Ba3Fe2Sc2Ge2O5 (I4/mmm), double counting: following, bands: r2scan, kelvin: 600; r2SCAN+DMFT at 600 K, paramagnetic; gap in the paramagnetic DMFT spectral function: 0.0 eV; long-time local moment from DMFT: 2.33 Bohr magnetons; instantaneous local moment (DFT+DMFT): 2.73 Bohr magnetons
monoclinic TiNb₅C₄ (C2/m, monoclinic); PBEsol+DMFT at 600 K with a fixed double counting, paramagnetic; gap in the paramagnetic DMFT spectral function: 0.0 eV; DFT+DMFT mass enhancement factor: 1.10; DMFT electronic specific heat coefficient per formula unit: 12.2 mJ/(mol K²); largest DMFT instantaneous on-site magnetic moment (z component): 1.69 Bohr magnetons; max. long-lived local moment mz (DMFT, PM phase): 0.10 Bohr magnetons
Ti8C (Fm-3m), double counting: fixed, bands: r2scan, kelvin: 600; r2SCAN+DMFT at 600 K with a fixed double counting, paramagnetic; gap in the paramagnetic DMFT spectral function: 0.0 eV; DFT+DMFT mass enhancement factor: 1.17; DMFT electronic specific heat coefficient per formula unit: 24.4 mJ/(mol K²); max. long-lived local moment mz (DMFT, PM phase): 0.20 Bohr magnetons; largest DMFT instantaneous on-site magnetic moment (z component): 1.65 Bohr magnetons
G-phase Ti₆Ni₇Al₁₆; PBEsol+DMFT at 600 K with a fixed double counting, paramagnetic; gap in the paramagnetic DMFT spectral function: 0.0 eV; DFT+DMFT mass enhancement factor: 1.16; DMFT electronic specific heat coefficient per formula unit: 30.1 mJ/(mol K²); instantaneous local moment (DFT+DMFT): 1.659 Bohr magnetons; long-time local moment from DMFT: 0.14 Bohr magnetons
Mn2GaC MAX phase (P63/mmc), double counting: fixed, bands: r2scan, kelvin: 600; r2SCAN+DMFT at 600 K with a fixed double counting, paramagnetic; gap in the paramagnetic DMFT spectral function: 0.0 eV; largest DMFT instantaneous on-site magnetic moment (z component): 2.39 Bohr magnetons
tetragonal V₄Pd₅Cu (P4/m, tetragonal), double counting: fixed, bands: pbesol, kelvin: 600; PBEsol+DMFT at 600 K with a fixed double counting, paramagnetic; gap in the paramagnetic DMFT spectral function: 0.0 eV; DFT+DMFT mass enhancement factor: 1.88; DMFT electronic specific heat coefficient per formula unit: 59.4 mJ/(mol K²); max. long-lived local moment mz (DMFT, PM phase): 1.10 Bohr magnetons; largest DMFT instantaneous on-site magnetic moment (z component): 2.25 Bohr magnetons
orthorhombic TiW₄Mn₅ (Cmmm, orthorhombic), double counting: fixed, bands: r2scan, kelvin: 600; r2SCAN+DMFT at 600 K with a fixed double counting, paramagnetic; gap in the paramagnetic DMFT spectral function: 0.0 eV
La13CoPdBi10Te3 (R3), double counting: fixed, bands: r2scan, kelvin: 600; r2SCAN+DMFT at 600 K with a fixed double counting, paramagnetic; gap in the paramagnetic DMFT spectral function: 0.0 eV
hexagonal TiCrAs (P6̄2m, hexagonal), double counting: fixed, bands: r2scan, kelvin: 600; r2SCAN+DMFT at 600 K with a fixed double counting, paramagnetic; gap in the paramagnetic DMFT spectral function: 0.0 eV; max. long-lived local moment mz (DMFT, PM phase): 1.09 Bohr magnetons; largest DMFT instantaneous on-site magnetic moment (z component): 2.30 Bohr magnetons
Fe6SnSb (P-6m2), double counting: fixed, bands: r2scan, kelvin: 300; r2SCAN+DMFT at 300 K with a fixed double counting, paramagnetic; gap in the paramagnetic DMFT spectral function: 0.0 eV; max. long-lived local moment mz (DMFT, PM phase): 1.79 Bohr magnetons; largest DMFT instantaneous on-site magnetic moment (z component): 2.36 Bohr magnetons
α-Ti₃SiC₂, double counting: fixed, bands: r2scan, kelvin: 600; r2SCAN+DMFT at 600 K with a fixed double counting, paramagnetic; gap in the paramagnetic DMFT spectral function: 0.0 eV; DFT+DMFT mass enhancement factor: 1.10; vs experimental value: Ti3SiC2 (P63/mmc): band gap 0 eV (a metal, no gap)
rhombohedral CrRu₇Si₈ (R3, rhombohedral), double counting: fixed, bands: pbesol, kelvin: 600; PBEsol+DMFT at 600 K with a fixed double counting, paramagnetic; gap in the paramagnetic DMFT spectral function: 0.0 eV; long-time local moment from DMFT: 2.53 Bohr magnetons; instantaneous local moment (DFT+DMFT): 2.97 Bohr magnetons
orthorhombic La₃Mn₄Sn₄ (Immm, orthorhombic); PBEsol+DMFT at 600 K with a fixed double counting, paramagnetic; gap in the paramagnetic DMFT spectral function: 0.0 eV; largest DMFT instantaneous on-site magnetic moment (z component): 3.84 Bohr magnetons; max. long-lived local moment mz (DMFT, PM phase): 3.74 Bohr magnetons